Computed values

Formula  Space group  System  Theory  Remark  Result  experimental value
MgIr₄Zn₂Ge  P4/mmm, No. 123  -  r2SCAN  -  CIELAB lightness L* 73; colour parameter a* 0.00; color parameter b* -2; chroma C* 2  -
K₂BaTa₂O₇  I4/mmm, No. 139  T/K = 600  r2SCAN  -  κph ∥ a 3.8 W/mK; κL,b 3.8 W/mK; c-axis lattice thermal conductivity 1.6 W/mK  -
La3ZnGaSe7  P63  Al on Zn's site  r2SCAN+rVV10 with HSE06 band edges  -  FWHM at 300 K of the luminescence from electron capture by a centre of charge +1 0.41 eV  -
HfZr₂S₃Se₃  Cm, No. 8  biaxially strained by +1.6% in the (001) plane  rev-vdW-DF2  doubtful  electron effective mass m* 0.65 m0  -
AmMoN₃  C2/c, No. 15  -  r2SCAN  -  ΔHf -0.87 eV per atom  -
PdCrO₄ (1 1 0) surface  I4₁md, No. 109  8.9 Å slab  r2SCAN+rVV10  doubtful: it includes the strain energy of another functional's geometry  specific surface energy 1.21 J/m^2  -
PbAl₂Cl₈  C2/c, No. 15  -  r2SCAN+rVV10 shifted to the HSE06 gap  -  refractive index in the long-wavelength limit 1.77; high-frequency dielectric constant 3.14; real refractive index (589 nm) 1.80; birefringence Δn at long wavelengths 0.017; double refraction for 589 nm light 0.018; νd 34  -
CsKAsH  P3m1, No. 156  -  MACE-MPA-0 (machine-learned potential)  -  VRH shear modulus G 4.34 GPa; VRH-averaged elastic modulus E 11.42 GPa; c11 23.63 GPa; c12 11.82 GPa; c13 6.35 GPa; c33 9.41 GPa  -
SCOC (Sr₂CuO₂Cl₂)  I4/mmm, No. 139  -  r2SCAN  -  hydrostatic pressure coefficient of the energy gap 3.8 meV/GPa; computed derivative of the band gap with respect to ln V -0.20 eV; computed direct band gap deformation potential ∂Eg,dir/∂ln V -0.08 eV; log-log slope of magnetic moment versus volume 0.08; bulk modulus B 52.4 GPa  -
HfSiO4  -  N migration by the vacancy mechanism, zircon-type, on O's site, paired with a vacancy of O, charge -1  HSE06  At the highest saddle the closed shell isn't the lowest electronic state; this method missed its lab check  migration energy along the [0 1 0] direction 4.20 eV  -
InₓAl₁₋ₓAs (x = 0.125)/InₓAl₁₋ₓP (x = 0.5) interface, pseudomorphic on GaAs(110)  -  -  HSE06 + spin-orbit coupling  -  ΔEc (In₀.₅Al₀.₅P relative to In₀.₁₂₅Al₀.₈₇₅As) 0.000240 eV; ΔEv (In₀.₁₂₅Al₀.₈₇₅As relative to In₀.₅Al₀.₅P) 0.354 eV; computed band gap Eg of In₀.₁₂₅Al₀.₈₇₅As 1.81 eV; computed band gap Eg of In₀.₅Al₀.₅P 2.17 eV  -
SrNiGe3  I4mm  -  r2SCAN  -  Drude plasma energy ħΩ_p 4.73 eV; √⟨v_F²⟩ 6.86 ×10⁵ m/s; ρλ 16.1 ×10⁻¹⁶ Ω m²; lowest Drude plasma frequency 4.08 eV; ωp,max 5.03 eV; resistivity × MFP along the best axis 14.7 ×10⁻¹⁶ Ω m²  -
zinc tin antimonide (ZnSnSb₂)  R32, No. 155  temperature: 300  Boltzmann equation in PET-MAD, on a structure that the potential relaxed and DFT didn't  -  mean phonon thermal conductivity κph at 300 K from the Peierls-Boltzmann equation with a learned interatomic potential 1.74 W/mK; lattice thermal conductivity along the most conductive direction at 300 K from the Boltzmann transport equation with a machine-learned potential 1.99 W/mK; lattice contribution to the thermal conductivity at 300 K, minimized over direction (Boltzmann equation, ML interatomic potential) 1.62 W/mK; anisotropy factor κ_lat(max)/κ_lat(min) at T = 300 K from the BTE with MLIP force constants 1.23; average lattice thermal conductivity without isotope scattering at 300 K from the Boltzmann transport equation with a machine-learned interatomic potential 1.75 W/mK; average phonon broadening relative to mode frequency at 300 K from the BTE with a machine-learning force field 2.22 %  ZnSnSb2 (I-42d): thermal conductivity = 4.1 W/(m K) (polycrystal, 85% dense, 295 K, less the electrons' part, laser flash)
CsRbF2  P4/mmm  -  PBEsol  -  lowest zone-center optical phonon frequency (negative if imaginary) 15.74 cm^-1; mean clamped-ion dielectric constant 2.571; static refractive index n(0) averaged over directions 1.603; birefringence n∥ − n⊥ relative to the optic axis -0.013  -
Pt₈SiB₂  C2/m, No. 12  -  r2SCAN  -  ΔHf -0.31 eV per atom  -
Ca₃Ga₂P₄  C2/c, No. 15  -  HSE06 + spin-orbit coupling  -  ratio of electrical conductivity to relaxation time along the highest-conductivity axis at 900 K without doping 0.00026 ×10¹⁸ per Ω m s; electrical conductivity divided by relaxation time (undoped, second-best conducting axis, 900 K) 0.00015 ×10¹⁸ per Ω m s; electrical conductivity divided by relaxation time (undoped, third-best conducting axis, 900 K) 0.00015 ×10¹⁸ per Ω m s  -
NiCoV₄O₁₂  P1, No. 1  -  r2SCAN+U and HSE06  -  high-frequency dielectric constant 4.09; ε0 − ε∞ 4.60; n 2.02; n_max − n_min 0.082; optical reflectivity at photon energies below Eg 0.115; electronic polarizability volume 28.9 Å³ per formula unit  -
YN(100) contacted by CuSe₂(010)  -  -  r2SCAN+rVV10 with HSE06 band edges  this method failed a lab check: a barrier's change between two metals on one substrate  Schottky barrier to the conduction band 0.71 eV; Schottky barrier to the valence band 0.35 eV  -
RhPd5  P4/mmm  -  r2SCAN  -  computed Eg 0.00 eV  -
cadmium monosulfide (CdS)  P6₃mc, No. 186  -  r2SCAN+rVV10  -  hole effective mass in the ab plane 1.2 m0; hole effective mass along c 1.3 m0  CdS (phase not stated): hole mass = 0.7 m_e (in the basal plane, 4.2 K); CdS (wurtzite, P63mc): hole mass = 0.81 m_e (along c, B valence band)
La₁₀Si₈O₃(101̄0) on a BaTiF₆(011̄2) substrate  -  -  r2SCAN+rVV10  -  minimum atom–atom distance between film and substrate 2.37 angstrom; interface dipole potential -1.70 eV  -
Ta₃W₂Mo  Cmmm, No. 65  -  r2SCAN  -  CIELAB lightness L* 75; colour parameter a* 4; color parameter b* 0.00; chroma C* 4  -
Pd₃Ag  I4/mmm, No. 139  -  r2SCAN  -  reflectivity for light of wavelength 450 nm 59 %; reflectivity for light of wavelength 550 nm 65 %; reflectivity for light of wavelength 633 nm 67 %; reflectivity for light of wavelength 650 nm 67 %  -
Ca₃SnCl₈  R3̄m, No. 166  -  HSE06  -  computed smallest valence-to-conduction band separation at the same k-point 4.69 eV; bandgap calculated with spin–orbit coupling (SOC) 4.31 eV; computed lowest direct bandgap including spin-orbit interaction 4.64 eV  -
Ta₂Ru₅AlB₂  P4/mbm, No. 127  -  r2SCAN  -  total DOS at the Fermi energy calculated with SOC 0.39 per eV per atom; cohesive energy Ec including the spin-orbit interaction 6.81 eV per atom  -
α-Al2O3  R-3c  F on O's site next to La on Al's site  HSE06  the host may rearrange around F_O–La_Al(+3)  magnetic moment (q = +3) 2 μ_B  -
titanium trisulphide (TiS₃)  P2₁/m, No. 11  neutral S vacancy (V_S), 2e (0.03, 0.25, 0.82), S-rich environment  r2SCAN+rVV10  -  formation energy before relaxation 1.18 eV; ΔM_tot 0.0 μ_B  -
MnAl(AsO4)2  C2  -  HSE06  -  computed smallest valence-to-conduction band separation at the same k-point 3.70 eV; ρ_calc 3.20 g/cc; formation energy ΔEcp relative to the most competing phases 52 meV/atom  -
BaPt2P3  P21/c  electrons  HSE06 + spin-orbit coupling  -  Seebeck coefficient at 600 K and a carrier concentration of 1e+18 cm⁻³ -173 μV K⁻¹; Seebeck coefficient at 600 K and a carrier concentration of 1e+19 cm⁻³ -431 μV K⁻¹; Seebeck coefficient at 600 K and a carrier concentration of 1e+20 cm⁻³ -255 μV K⁻¹; Seebeck coefficient at 600 K and a carrier concentration of 1e+21 cm⁻³ -88 μV K⁻¹  -
TbBi₂O₄Cl  P4/mmm, No. 123  -  r2SCAN  -  Pugh's ratio B/G 1.92; longitudinal sound velocity 3.97 km/s; transverse sound velocity 2.20 km/s; mean sound velocity vm 2.45 km/s; Debye temperature 285 K; theoretical minimum κL 0.71 W/mK  -
Bi₄Ta₂O₁₁  P1̄, No. 2  -  r2SCAN  -  ΔE_hull 0.0 meV/atom; cohesive energy 5.41 eV per atom; ρ_calc 9.22 g/cc; heat of formation with spin-orbit effects included -1.985 eV per atom  Bi4Ta2O11 (phase not stated): density = 9.306 g/cm³ (from XRD lattice parameters)
NaLiTiCrSe4  P2/m  1 + 1 superlattice  LDA  doubtful: it includes the strain energy of another functional's geometry  ΔHf -0.92 eV per atom  -